Computed values

orthorhombic Mg2NbO2F3 (#62) was studied in r2SCAN, where its lattice thermal conductivity along the most conductive direction at 300 K (BTE, r2SCAN) equals 18.82 W/(m·K). A free-standing 2D crystal of monoclinic TiSbSe4 (#12) (1 ML) was studied in SevenNet-0 (machine-learned potential) (remark: doubtful: it includes the strain energy of another functional's geometry), where its ΔEf equals -0.7 eV/atom. LaCuOTe (P4/nmm) was studied in B3LYP, where its calculated smallest direct band-gap energy Eg,dir equals 2.84 eV. Experiment gives it a band gap of 2.31 eV (P4/nmm, 298 K, bulk). The (0 0 1) surface plane of tetragonal MgHgSi2As4 (#82) (outermost layer half a layer of As, subsurface MgSi, from the bulk band edges) was studied in HSE06, where its surface electron affinity equals 4.2 eV. Within HSE06, orthorhombic La2Hg6SiGe (#38) is found to have a mean atomic volume of 24 Å³ per atom. monoclinic Sc4Pd5Pt (#12) was studied in r2SCAN, where its ΔEf equals -1.0 eV/atom. tetragonal CaAgAuSi2 (#119) was studied in r2SCAN, where its electron occupation of the 4d subshell per silver atom equals 9.8, its barycentre of the filled part of the Ag 4d band referenced to the Fermi energy equals -5.57 eV, its electron occupation of the 5d subshell per gold atom equals 9.6, its barycentre of the filled part of the Au 5d band referenced to the Fermi energy equals -5.40 eV, its electron occupation of the 3p subshell per silicon atom equals 3.4 and its barycentre of the filled part of the Si 3p band referenced to the Fermi energy equals -3.42 eV. Within r2SCAN+rVV10, tetragonal Ba2CaO2I2 (#139) is found to have an energy above the ground-state hull of 70 meV atom⁻¹, a cohesive energy of 4.84 eV/atom, a mass density of 5.32 g/cm³ and a formation energy per atom including spin-orbit coupling of -2.649 eV/atom. The F interstitial adjacent to N incorporated on the O sublattice (F_i–N_O) in m-HfO2 was studied in r2SCAN (remark: N_O–F_i(+2) can rearrange into a lower defect; the host may rearrange around N_O–F_i(+2); N_O–F_i(0) can rearrange into a lower defect; N_O–F_i can rearrange into a lower defect), where its (0/2+) transition level above the valence band equals 1.00 eV. Within r2SCAN, Ag5Pb2O6 (P-31m) is found to have a T_vis of a 10 nm film of 60 %, a spectral width of the hyperbolic regime of 0.19 eV and an average interband contribution to Im(ε) in the 800–2500 nm range of 0.60. Within r2SCAN, Heusler Rh2MnGe (Fm-3m) is found to have a mean atomic volume of 14 Å³ per atom. rhombohedral Nb2Be17 (#166) was studied in r2SCAN, where its interband contribution to ε2 at 0.5 eV equals 39, its interband contribution to ε2 at 0.75 eV equals 45, its interband contribution to ε2 at 1 eV equals 35, its interband contribution to ε2 at 1.25 eV equals 28, its interband contribution to ε2 at 1.5 eV equals 20 and its interband contribution to ε2 at 2 eV equals 19. tetragonal Sr4AgZn (#123) was studied in r2SCAN, where its volume-specific absorption cross-section σ_abs/V of a small sphere in H₂O (400–700 nm) equals 54 μm²/μm³ and its volume-specific absorption cross-section σ_abs/V of a small sphere in H₂O (700–1350 nm) equals 7.5 μm²/μm³. Within HSE06, orthorhombic KRb3Pd2H4 (#38) (-2.4% uniaxial deformation along [010]) is found to have a mean atomic volume of 23 Å³ per atom. hexagonal Y3CoGa3Sn2 (#189) was studied in r2SCAN, where its interband contribution to ε2 at 0.5 eV equals 15, its interband contribution to ε2 at 0.75 eV equals 18, its interband contribution to ε2 at 1 eV equals 21, its interband contribution to ε2 at 1.25 eV equals 21, its interband contribution to ε2 at 1.5 eV equals 25 and its interband contribution to ε2 at 2 eV equals 25. SbBr11 (P-1) was studied in r2SCAN+rVV10, where its ΔEf equals -0.2 eV/atom. rhombohedral AgBiIn4S8 (#160) (temp. 300 K) was studied in r2SCAN, where its median mean free path of heat-carrying phonons equals 57 nm, its median group speed of heat-conducting phonon modes equals 1.9 km s⁻¹ and its τ_median of heat-conducting phonons equals 22 ps. N incorporated on the O sublattice (N_O) in monoclinic CsSm(CO3)2 (#15) (on the 8f position with (x, y, z) = (0.09, 0.38, 0.1)) was studied in r2SCAN with HSE06 band edges (remark: 4f levels left out), where its (0/+) donor level below the conduction band equals 5.61 eV, its (-/0) acceptor level above the valence band equals 2.74 eV and its (-/0) acceptor level below the conduction band equals 3.31 eV. The (0001) surface plane of hexagonal Mg2Sn3O8 (#186) was studied in r2SCAN (remark: may be polar), where its γ_surf equals 0.9 J/m². monoclinic Cu2GeS3 (#9) ((001) biaxial strain, ε = -1.5%) was studied in PBEsol, where its E(ε) − E(0) equals 4.398 meV atom⁻¹ and its mean in-plane stress σ∥ (positive = tensile) equals -2.658 GPa. Within r2SCAN, cubic Mg2PtAg (#225) is found to have a (1/ρ)(dρ/dT) at 300 K of 0.35 % per K, a specific electrical resistance at 77 K of 0.93 μΩ-cm, a lowest 8 nm nanowire resistivity among the three axes at 300 K of 16 μΩ-cm, a current-weighted MFP at 300 K of 22 nm, a Drude scattering time τ at 300 K of 17 fs and an electronic contribution to the thermal conductivity at 300 K (Wiedemann–Franz law) of 160 W/(m·K). Within r2SCAN+rVV10, triclinic C16H23N3O6 (#1) is found to have a mean atomic volume of 8 Å³ per atom. Measurements on it find a volume of 8.83 Å³/atom (120 K, diffraction). Within r2SCAN, trigonal Cd3ZnS3Te (#156) (remark: without LO-TO splitting) is found to have an ω_max(Γ) of 319 1/cm. Within HSE06, MnAsS (Pmn21) is found to have a calculated VBM–CBM gap of 0.0 eV.